Hg2GeSe4 (I-4): calculated and measured properties

Density: calculated: DFT (r2SCAN) 6.89 g/cm³; r2SCANh 6.92 g/cm³; HSE06+D3 7.36 g/cm³; r2SCAN+rVV10 7.09 g/cm³; DFT (LDA) 7.47 g/cm³; HSEsol 7.2 g/cm³ | experiment: 7.223 g/cm³ (low-temperature tetragonal, 298 K, calculated from lattice parameters, X-ray); 7.2 g/cm³ (tetragonal, low-temperature modification, calculated from X-ray cell); 7.09 g/cm³ (tetragonal, low-temperature modification, direct experimental density, not X-ray)
Band gap: calculated: GW (G0W0 from r2SCAN) 1.35 eV; DFT (LDA) 0.28 eV; GLLB-SC 1.07 eV; r2SCAN+rVV10 0.77 eV; DFT-PBEsol 0.32 eV; HSE06 with spin-orbit coupling 1.11 eV; DFT (r2SCAN) 0.80 eV; HSE06+D3 1.29 eV; DD-RSH-CAM with spin-orbit coupling 1.31 eV; HSEsol 1.21 eV; mBJ 1.18 eV; hybrid DFT (HSE06) 1.24 eV; DD-r2SCANH with spin-orbit coupling 1.19 eV; G0W0 with spin-orbit coupling 1.23 eV | experiment: 1.17 eV (optical gap, at an unstated temperature, by diffuse reflectance)